Simulation summary

* P-6m2 WN(10-12) on I4mm Pb2ZrTiO6(110) [perovskite (100)]: r2SCAN+rVV10 minimum distance across the interface d_min 1.93 Å, interfacial dipole energy 1.36 eV
* Ga5RhTi [P4/mmm, no. 123]: DFT (r2SCAN) volume per atom 16 Å3/atom
* MnSe [R-3m, no. 166]: DFT (r2SCAN) volume per atom 20 Å3/atom; vs experimental value: MnSe (P63mc): volume = 24.70 Å³/atom (diffraction)
* AlPdRuTi [P4mm, no. 99]: DFT (r2SCAN) resistivity × MFP, worst axis 88.4 ×10⁻¹⁶ Ω m²
* P4/mmm Sr2Nb5O9(001)/P-3m1 Pr2O2S(0001) interface: r2SCAN+rVV10 (remark: this method failed a lab check: work of separation) ideal work of separation (W_sep) 1.09 J m-2
* TiMn3Mg2S8 [C2/m, no. 12]: DFT (r2SCAN) magnetic moment per atom 0.3 μ_B/atom
* PtNb2Ti [P42/mmc, no. 131], iron-on-platinum substitution, 1 out of 8: SOGGA DOS within ~0.4 eV of E_F 0.843 states/eV per atom
* Ba2PoO5 [C2/c, no. 15]: DFT (r2SCAN) calculated band gap E_g 1.8 eV